DFT results

C13H6F3I2N in P2_12_12_1, No. 19 by rVV10 -> V/N 13.5 Å^3/atom; vs experimental value: volume 13.91 Å³/atom (120 K, diffraction)
Co1 Cu4 Zr1 in F-43m, No. 216 by DFT (PBEsol) -> V/N 12.7 Å^3/atom
Ag3Au2Zn9 in C2/m by r2SCAN meta-GGA -> width of the energy range where the principal components of Re ε differ in sign 0.00 eV, average imaginary part of the interband relative permittivity (800–2500 nm) 55
Li2O in Pnma by r²SCAN+D3(BJ)-ATM -> lowest zone-center optical phonon frequency (negative if imaginary) 165.8 cm⁻¹, average ε∞ 2.862, direction-averaged n(0) 1.692; vs experimental value: Li2O (Fm-3m): electronic permittivity 2.68 (infrared reflectivity), refractive index 1.64 (at 590 nm)
Cu1 Te2 Ti1 in P2_1/m, No. 11 by r2SCAN meta-GGA -> ΔHf -0.59 eV atom⁻¹
B1 yttrium monoselenide by r2SCAN meta-GGA -> Y root mean square displacement (1D RMSD) at 298 K 0.101 Å, Se root mean square displacement (1D RMSD) at 298 K 0.087 Å
ScRhGa in P-62m by r2SCAN meta-GGA -> absolute value of eQV_zz/h at the gallium nucleus 7.69 MHz, highest Ga NQR frequency 4.19 MHz
As1 Cd1 Sb1 Sn1 in Cc, No. 9, +2% uniaxial strain along [001], other dimensions held by DFT (PBEsol) -> E_strained − E_unstrained 2.832 meV per atom, uniaxial stress σ (positive in tension) 1.552 GPa